First-principles data

Formula	Symmetry	System	Functional	Remark	Result	expt.
Zr2AlAs	Amm2	-	DFT (r2SCAN)	-	real dielectric function ε1(633 nm) 3.2; Im(ε) at 633 nm 17	-
V12CuAl3	Pmmm	-	DFT (r2SCAN)	-	density of electronic states at εF 1.14 per eV per atom	-
VGaF3	Pm-3m	under biaxial strain of -1% in the (001) plane	hybrid DFT (HSE06)	-	net spin moment 0.0 μB/atom	-
Ca3CuIn3Sn2	P-62m	-	DFT (r2SCAN)	-	unscreened free-carrier plasma energy ħω_p 3.22 eV; lowest bare plasma energy over all polarisations 3.00 eV; energy of the lowest plasmon mode 11.95 eV; localized surface plasmon resonance quality factor −ε1/ε2 at 633 nm 0.31; solar energy absorption of an opaque layer 40 %; light transmittance τv of a 10 nm layer 19 %	-
AgCu2PSe4	I-42m	Cu-on-Ag antisite, Δμ at the growth limit of lowest defect ΔHf	r2SCAN with HSE06 band edges	-	defect formation enthalpy with the Fermi energy at midgap 0.14 eV	-
indium monoselenide monolayer/tantalum nitride (100)	-	-	r2SCAN+rVV10	the sheet didn't stay whole	vertical distance between the monolayer and the surface 2.596 Å; contact work function 3.129 eV	-
Sr2Rh3PdBi4	P-4m2	-	r2SCAN+rVV10	-	intensity reflection coefficient at 450 nm 34 %; intensity reflection coefficient at 550 nm 44 %; intensity reflection coefficient at 633 nm 51 %; intensity reflection coefficient at 650 nm 51 %	-
rocksalt indium monophosphide	-	under uniaxial strain of +2.4% in the [110] direction	PET-OMAD-S (machine-learned potential)	-	V/N 21 Å^3/atom	unstrained InP (F-43m): volume = 25.03 Å³/atom (diffraction)
TiSn2S6	-	two-dimensional structure	hybrid DFT (HSE06)	-	E_vac − E_VBM 7.4 eV	-
smithsonite (zinc(II) carbonate)	-	Zn vacancy	r2SCAN with HSE06 band edges	further charges may be stable	unpaired electron count at charge -1 1; unpaired electron count at charge -2 0.00	-
Ba4BiSbO	I4mm	conduction electrons	r2SCAN+SOC	The undoped crystal's own electrons and holes change the coefficient by 10 μV/K or more up to 10¹⁸ per cm³ at 900 K, and the second set's often at heavier doping and lower temperature too. Those values hang on the gap, and on giving electrons and holes the same relaxation time. r2SCAN usually makes a gap too narrow. HSE06 gives these bands a gap of 0.70 eV	Seebeck coefficient α for a doping density of 1e+18/cm³ at 900 K -207 μV K⁻¹; Seebeck coefficient α for a doping density of 1e+19/cm³ at 900 K -305 μV K⁻¹; Seebeck coefficient α for a doping density of 1e+20/cm³ at 900 K -159 μV K⁻¹; Seebeck coefficient α for a doping density of 1e+21/cm³ at 900 K -95 μV K⁻¹	-
alpha-quartz silicon(IV) oxide	-	N–Li complex (N_O–Li_i)	hybrid DFT (HSE06)	the host may rearrange around N_O–Li_i(-2); some electrons of N_O–Li_i(-2) may be the host's own	(0/2-) thermodynamic transition level above the valence band edge 7.60 eV; (0/2-) thermodynamic transition level below the conduction band edge 0.18 eV	-
LaGa3	P63/mmc	-	DFT (r2SCAN)	-	density of electronic states at εF 0.30 per eV per atom	-
CuIn2F8	C2/m	-	hybrid DFT (HSE06)	-	largest magnitude of the magnetisation integrated over one Cu-centred atomic sphere 0.83 μB	-
Na6ZnSn2	C2/m	-	r2SCAN shifted to the HSE06 gap	-	refractive index n for 589 nm light polarised at 40° to the c axis 2.90; RI at 589 nm (vibration direction 32° from a) 2.86; refractive index along the b axis at 589 nm 3.52	-
MnSbSe2I	C2/m	-	r2SCAN+rVV10	-	hole effective mass along b 0.59 m_0; mh* (⊥ bc plane) 0.74 m_0; hole effective mass along the c axis 9.0 m_0	-